DFT results

r2SCAN, Reuss's bound, as under hydrostatic pressure gives O3-LiCoO2 a bulk modulus B of 158 GPa. Experimentally, it has a bulk modulus of 141 GPa (layered rhombohedral (O3), powder, 300 K, high-pressure synchrotron XRD).

r2SCAN+SOC gives MnVSe4 in P2/m, No. 10 a magnetic polarization J (spin only) of 0.39 T.

PBEsol gives AgInTe2 in I-42d, No. 122 a minimum optical phonon frequency ω_min at the Γ point (imaginary modes negative) of 30.56 cm^-1, a mean κ_lat (T = 300 K) of 2.990 W m⁻¹ K⁻¹, a lattice thermal conductivity perpendicular to the c axis at 300 K of 2.970 W m⁻¹ K⁻¹ and an orientation-averaged phonon thermal conductivity at 300 K for isotopically pure material of 3.002 W m⁻¹ K⁻¹. When it is measured, the thermal conductivity is 0.015 W/(cm K) (chalcopyrite) and the thermal conductivity is 1.55 W/(m K) (chalcopyrite).

r2SCAN+rVV10 predicts that P-6m2 WN(0001) on Cm B4C(010) has a closest atomic contact across the interface of 1.95 Å and an interface dipole potential step ΔV of 0.51 eV.

HSEsol gives Cd6S2SeTe3 in Cm (+2% biaxial strain in the (001) plane, other dimensions held) a calculated minimum direct band gap of 1.058 eV.

PBE0 gives the Ca_Al–Ca_Al center in alpha-Al2O3 (remark: the host may rearrange around Ca_Al–Ca_Al(+1)) a (1+/0) thermodynamic transition level above the valence band edge of 1.09 eV.

r2SCAN+rVV10 gives MnSbTe in P2_1/c, No. 14 an E_f of -0.3 eV atom⁻¹.

HSE06 gives CaSb2O4 (60-1) in C2/m, No. 12 (top layer half a plane of Sb, then O, O, O, half a plane of Sb, Ca, half a plane of Sb, O, O, O, O, O, half a plane of Sb and Ca, from the bulk band edges) a CBM depth below vacuum of 2.0 eV.

r2SCAN predicts that V12PtSn3 in Pmmm, No. 47 has a DOS at E_F of 0.98 per eV per atom.

r2SCAN shifted to the HSE06 gap gives Li3SbS3 in Pna2_1, No. 33 a long-wavelength refractive index of 2.32, a high-frequency relative permittivity of 5.38, a refractive index n (λ = 589 nm) of 2.47, a Δn (long-wavelength limit) of 0.195, a birefringence (λ = 589 nm) of 0.238 and a V_d of 11.

r2SCAN+SOC gives electrons in LaScS3 in Pnma a thermopower at 300 K for a doping level of 1e+18 cm⁻³ of -564 μV/K, a thermopower at 300 K for a doping level of 1e+19 cm⁻³ of -371 μV/K, a thermopower at 300 K for a doping level of 1e+20 cm⁻³ of -210 μV/K and a thermopower at 300 K for a doping level of 1e+21 cm⁻³ of -93 μV/K.

HSE06 predicts that C12H28Br12Cu6N4Pb in R-3 has a calculated smallest valence-to-conduction band separation at the same k-point of 3.78 eV, a calculated energy gap including spin-orbit interaction of 3.28 eV and a calculated lowest direct bandgap including spin-orbit interaction of 3.33 eV.

r2SCAN gives wurtz-kesterite Li2ZnSnS4 (remark: signs depend on the cell's orientation) an electronic contribution to the electro-optic coefficient r11 of 2.23 pm/V, an electronic contribution to the electro-optic coefficient r21 of -1.04 pm/V, an electronic contribution to the electro-optic coefficient r62 of -1.04 pm/V, an electronic contribution to the electro-optic coefficient r31 of -0.85 pm/V, an electronic contribution to the electro-optic coefficient r53 of -0.81 pm/V and an electronic contribution to the electro-optic coefficient r42 of -0.55 pm/V.

r2SCAN+U gives Ba4Co6F19 in C2, No. 5 (at 300 K) a phonon thermal conductivity (κ_ph) of 1.9 W m⁻¹ K⁻¹, a monoisotopic lattice thermal conductivity of 1.9 W m⁻¹ K⁻¹, a κ_lat (grain size 100 nm) of 1.6 W m⁻¹ K⁻¹, a lattice component of thermal diffusivity of 0.74 mm²/s, an isochoric heat capacity per unit volume of 2.55 MJ/(m³ K) and a heat-capacity-weighted anharmonic phonon linewidth as a percentage of frequency of 3.9.

r2SCAN+rVV10 gives Cu2GeTe4 in I-42m, No. 121 an asymmetry parameter η of the Te EFG tensor of 0.10.

HSE06 gives MnCl2·2H2O in C2/m, No. 12 a largest sphere-integrated Mn moment magnitude of 4.22 μ_B.